DFT results

Formula  Space group  Case  Functional  Result  experimental value
KMnCl3  I4/mcm  Br substituting for Cl (2-fold site), 1 in 24  HSE06  lattice parameter a 6.994 angstrom; cell length c 10.34 angstrom; average of the 2 shortest interatomic distances from the doping site 2.690 angstrom; volumetric strain based on volume per atom 0.616 %  -
NbGaO4  C2/m  -  r2SCAN  lattice parameter a 12.49 angstrom; lattice parameter b 3.795 angstrom; cell length c 6.621 angstrom; crystal density 5.040 g/cm3; average nearest-neighbor distance ⟨d_NN⟩ 1.883 angstrom; lattice parameter β (conventional cell) 107.9 degrees  a = 12.66, b = 3.792, c = 6.615 Å (diffraction, on the paper's own axes)
ordered WSe1.25Te0.75  P3m1  +2% uniaxial strain along [1-100]  r2SCAN+rVV10  lattice parameter a 3.432 angstrom; cell length c 27.03 angstrom; crystal density 9.221 g/cm3; average nearest-neighbor distance ⟨d_NN⟩ 2.598 angstrom; minimum first-shell distance around W 2.541 angstrom; maximum first-shell bond length around tungsten 2.719 angstrom  -
MoSi3C4  Pmm2  Pmm2 order  r2SCAN  lattice parameter a 3.052 angstrom; lattice parameter b 6.365 angstrom; cell length c 4.532 angstrom; crystal density 4.305 g/cm3; average nearest-neighbor distance ⟨d_NN⟩ 1.895 angstrom  -
bismuthinite (Bi2S3)  Pnma  -  r2SCAN+rVV10  lattice parameter a 11.361 angstrom; lattice parameter b 3.987 angstrom; cell length c 11.076 angstrom  a = 11.345, b = 3.994, c = 11.193 Å (diffraction, on the paper's own axes)
monoclinic Ga2Se3  -  -  vdW-DF2  lattice parameter a 6.983 angstrom; lattice parameter b 12.250 angstrom; cell length c 6.970 angstrom; β angle 108.77 degrees  a = 6.66 Å (diffraction structure determination, on the paper's own axes)
NbLaBa2O6  C2/m  +2% uniaxial strain along [010]  r2SCAN  lattice parameter a 10.50 angstrom; lattice parameter b 6.214 angstrom; cell length c 6.120 angstrom; crystal density 6.127 g/cm3; average nearest-neighbor distance ⟨d_NN⟩ 2.179 angstrom; minimum first-shell distance around Nb 2.000 angstrom  -
ordered Ti2In0.5Ga0.5  C2/m  -  PBEsol  lattice parameter a 9.751 angstrom; lattice parameter b 3.012 angstrom; cell length c 7.401 angstrom; crystal density 6.204 g/cm3; average nearest-neighbor distance ⟨d_NN⟩ 2.774 angstrom; lattice parameter β (conventional cell) 112.2 degrees  -